Simulation summary

formula & space group & system & method & result & experiment \\
\hline
HfNbO4 & Cmmm & - & r2SCAN+rVV10 & theoretical density 7.61 g/cm³; E_hull (compound itself excluded from the hull) 105 meV per atom; crystal binding energy relative to isolated atoms 7.39 eV/atom & - \\
CaCl2 & Pbcn & (111) surface & DFT-r2SCAN & surface formation energy 0.31 J/m^2 & - \\
strontium hexafluorozirconate & Cmme, #67 & - & DFT-HSE06 & calculated bandgap energy 8.72 eV & - \\
K2GeOS2 & P21/c, #14 & - & DFT-r2SCAN & magnetization M 0.00 Bohr magnetons per atom & - \\
AgCd2InS4 & I-42m, #121 & point defect F(S), in the growth that favours it most & r2SCAN+rVV10 with HSE06 band edges & defect formation energy at the valence band maximum (q = +1) 0.28 eV; defect formation energy at the valence band maximum (q = -1) 3.42 eV & - \\
C9H11Cd2NO13 & P-1 & (001) surface, ending in H over 2 H (out of H2O), half a plane of H, O (out of H2O), O, HO and Cd, from the bulk band edges & r2SCAN+rVV10 & conduction band minimum below the vacuum level 3.52 eV & - \\
KRhO2 & P63/mmc & - & WC & E_form -1.13 eV/atom & - \\
ordered BeTe0.75Se0.25 & P-4m2, #115 & point defect Li(Be), site 2g at 0 0.5 0.61 & DD-RSH-CAM & (1-/0) charge transition level above the VBM 0.10 eV; (1-/0) charge transition level below the CBM 2.81 eV & - \\
TlPbI3 & Cmcm & - & optB88-vdW & average volume per atom 41.7 Å3/atom & volume = 40.81 Å³/atom (diffraction) \\
Cs7Au5O2 & Immm, #71 & - & DFT-r2SCAN & m*_DOS (electrons) 0.49 m₀; effective conduction band density of states (300 K) 8.7e+18 per cm³; gap to the next-higher conduction band 0.45 eV; valence-band hole effective mass 2.5 m₀; mdh* 4.2 m₀; VB effective density of states at room temperature 2.2e+20 per cm³ & - \\
zinc aluminate spinel & - & at 300 K & DFT-r2SCAN & median MFP of heat-carrying phonons 110 nm; median group velocity vg of the heat carriers 4.4 km s⁻¹; median τ of heat-carrying phonons 21 ps & - \\
BaMgSiS4 & P21/m & - & DFT-r2SCAN & conduction-band effective mass 1.50 m₀ & - \\
Sc3Ag4Ge4 & Immm, #71 & - & DFT-r2SCAN & bare plasma frequency ωpl 2.86 eV; √⟨v_F²⟩ 4.60 ×10⁵ m/s; ρ0 × λ 30.9 ×10⁻¹⁶ Ω m²; minimum unscreened plasma frequency 1.99 eV; Drude plasma energy (maximum over directions) 3.54 eV; product of bulk resistivity and mean free path (ρ0λ) along the optimal axis 22.5 ×10⁻¹⁶ Ω m² & - \\
Fe5As & Cmmm, #65 & - & DFT-PBEsol & average volume per atom 11.2 Å3/atom & - \\
HoNiC2 & Amm2, #38 & - & DFT-r2SCAN & Ho-5d N(EF) per eV per Ho atom 0.39; Ni-3d N(EF) per eV per Ni atom 0.28; C-2p N(EF) per eV per C atom 0.14 & - \\
Pu2BrCl4 & R-3m & - & r2SCAN+rVV10 & Pu spin moment magnitude (with SOC) 5.01 Bohr magnetons; total spin magnetic moment with spin-orbit coupling 10.72 μB per formula unit & - \\